{"compound": "cubic HfNiSi", "space_group": "F-43m", "method": "DFT-PBEsol", "lowest zone-center optical phonon frequency (negative if imaginary) [cm^-1]": 245.5, "direction-averaged CLTE at room temperature [ppm/K]": 6.899, "mode-averaged Grüneisen parameter at room temperature": 1.461, "heat capacity at constant pressure (300 K) [J/(mol K)]": 67.71, "S(298.15 K) [J/(mol K)]": 79.53}
{"compound": "akimotoite (magnesium metasilicate) (MgSiO3)", "measured": "linear thermal expansion coefficient = 8.13 10⁻⁶/K (298 to 876 K, X-ray cell volumes), linear thermal expansion coefficient = 10 10⁻⁶/K (ilmenite, along c, 298 to 876 K), heat capacity = 78 J/(mol K) (ilmenite, 300 K); MgSiO3 (orthorhombic): Grüneisen parameter = 0.926 (298 K, from measured expansion, bulk modulus and heat capacity)", "method": "PET-OMAD-S (machine-learned potential)", "lowest zone-center optical phonon frequency (negative if imaginary) [cm^-1]": 278.1, "direction-averaged CLTE at room temperature [ppm/K]": 6.787, "in-plane (⊥ c) coefficient of linear thermal expansion at room temperature [ppm/K]": 6.201, "CTE ∥ c at room temperature [ppm/K]": 7.960, "mode-averaged Grüneisen parameter at room temperature": 1.311, "heat capacity at constant pressure (300 K) [J/(mol K)]": 81.00}